DFT results

Q: What does r²SCAN+rVV10 give for K2Pt(SH)6 [P-3, trigonal]?
A: The electron mass (in the ab plane) is 0.86 m_e and the electron mass (along c) is 4.1 m_e.

Task: estimate the r²SCAN+rVV10 result for K2GeF6 [Fm-3m].
Answer: formation energy -3.03 eV per atom
As measured, K2GeF6 (P-3m1) has a formation enthalpy of -2603 kJ/mol (at 298 K, by solution calorimetry).

Task: estimate the rMS-RPBEl result for Mg2CdZnO4 [P-4m2, tetragonal] ((001) biaxial strain, ε = +1%).
Answer: volume 13.4 Å³ per atom

Task: estimate the r²SCAN+U result for a neutral O vacancy in Ca2MgFe(CO3)4 [P-1] (O-rich).
Answer: formation energy 4.90 eV

Q: What does r2SCAN give for Zr6GeTe2 [P-62m, hexagonal]?
A: The electrons per atom (filled shells, Te 5s) is 1.6, the band centre from the Fermi level (filled shells, Te 5s) is -13.36 eV, the electrons per atom (filled shells, Te 5p) is 4.2 and the band centre from the Fermi level (filled shells, Te 5p) is -5.32 eV.

Task: estimate the r2SCAN result for Nb3CoAl3Ge2 [P-62m].
Answer: volume 15.1 Å³ per atom

Task: estimate the r2SCAN result for monoclinic copper germanium sulphide (300 K).
Answer: lattice thermal conductivity 6.0 W/(m K), isotopically pure lattice thermal conductivity 6.1 W/(m K), lattice thermal conductivity in 100 nm grains 2.7 W/(m K), lattice thermal diffusivity 2.9 mm²/s, isochoric heat capacity 2.05 MJ/(m³ K) and heat capacity weighted anharmonic linewidth percent of frequency 3.5
In the lab, it shows a thermal conductivity of 1.2 W/(m K) (polycrystal, 298 K).

Task: estimate the r2SCAN result for V2RhPtH [P4/mmm, tetragonal].
Answer: reflectance (450 nm) 63 %, reflectance (550 nm) 63 %, reflectance (633 nm) 64 % and reflectance (650 nm) 63 %

Q: What does r²SCAN with spin–orbit coupling give for MoO2(HPO4)·H2O [P2_1/m, monoclinic]?
A: The valence spin splitting is 0.00 meV, the valence spin splitting coefficient α is 0.00 eV Å, the conduction spin splitting is 0.00 meV and the conduction spin splitting coefficient α is 0.00 eV Å.

Task: estimate the r²SCAN+rVV10 result for C14H13N3O [P2_1, monoclinic].
Answer: formation energy -0.02 eV per atom

Task: estimate the r²SCAN with spin–orbit coupling result for electrons in the conduction band of Pd3TlH [Pm-3m, cubic] (remark: The undoped crystal's own electrons and holes change the coefficient by 10 μV/K or more up to 10²¹ per cm³ at 300 K, up to 10²¹ at 600 K and up to 10²¹ at 900 K, and the second set's often at heavier doping and lower temperature too. Those values, of which some even have their sign reversed, hang on the overlap, and on giving electrons and holes the same relaxation time. r2SCAN can close a real gap. HSE06 gives these bands no gap).
Answer: Seebeck coefficient at 600 K (doping 1e+18 per cm³) 17 μV/K, Seebeck coefficient at 600 K (doping 1e+19 per cm³) 16 μV/K, Seebeck coefficient at 600 K (doping 1e+20 per cm³) 16 μV/K and Seebeck coefficient at 600 K (doping 1e+21 per cm³) 12 μV/K

Task: estimate the r²SCAN with HSE06 band edges result for La on the Sr site (La_Sr) in Sr9Cu2Zn4O14 [C2/m, monoclinic] (4i, frac. coords. 0.19 0 0.73, growth conditions minimizing the defect's E_form).
Answer: formation energy with Fermi level at valence band top (charge +1) -1.49 eV and formation energy with Fermi level at valence band top (charge -1) 4.98 eV

Task: estimate the r²SCAN with spin–orbit coupling result for Mg2MnN3 [Cmc2_1, orthorhombic].
Answer: orbital moments (spins along c, Mn) -0.013 μB and orbital moments (spins along [0.03 1 0], Mn) -0.016 μB

Q: What does PBEsol give for the (010) surface of Cs2AuCuSe2 [C2/m] (5.4 Å film)?
A: The surface electron affinity is 0.87 eV.

Q: What does r2SCAN give for SmPdSi [Pnma, orthorhombic]?
A: The permittivity at 633 nm (ε1) is 1.2 and the permittivity at 633 nm (ε2) is 13.

Task: estimate the r2SCAN result for Sr2YRhO6 [P2_1/c, monoclinic].
Answer: site moments (Rh) 0.94 μB

Q: What does HISS give for Bi2Se2Te [I4/mmm, tetragonal]?
A: The lowest optical phonon at the zone centre (negative if imaginary) is -72.00 cm⁻¹.

Task: estimate the r²SCAN+rVV10 result for CsTlBeBr4 [P2_1/m, monoclinic].
Answer: band centre from the valence band top (filled shells, Br 4p) -1.62 eV

Q: What does PBEsol+D3 give for HgMg3Se3Te [P3m1, trigonal]?
A: The calculated band gap is 0.83 eV.

Q: What does SevenNet-l3i5 (machine-learned potential) give for Fe2Co3Sb4 [Cm, monoclinic]?
A: The volume is 16.8 Å³ per atom.

Task: estimate the r²SCAN+rVV10 shifted to the HSE06 gap result for RbSnAs [P3m1].
Answer: calculated onset above band gap 0.16 eV, onset of direct absorption at 10 per μm 1.86 eV, direct absorption at 589 nm 15 per μm and efficiency of an ideal solar cell 0.5 μm thick by direct absorption 20.3 %

Task: estimate the r²SCAN+U result for NiAlTeO6 [P1, triclinic].
Answer: density 5.38 g/cm³ and energy above competing phases 201 meV/atom

Task: estimate the r2SCAN result for MgAlVS4 [Imma, orthorhombic].
Answer: nearest neighbours (Al–S) 2.41 Å, nearest neighbours (Mg–S) 2.41 Å and nearest neighbours (V–S) 2.45 Å

Q: What does SevenNet-0 (machine-learned potential) give for MnP-type PtGe [Pnma] (-1.5% biaxial strain in the (100) plane)?
A: The volume is 16.8 Å³ per atom.
In experiments on unstrained PtGe (Pnma), the volume is 16.14 Å³/atom (diffraction).